crystal	symmetry	functional	volume per atom [Å^3/atom]	experiment
LaCu2	P6/mmm, #191	PBE+D3(BJ)	19.8	volume = 20.81 Å³/atom (diffraction)
Ag3PO4	P-43n, #218	r2SCAN meta-GGA	13.6	volume = 13.68 Å³/atom (diffraction)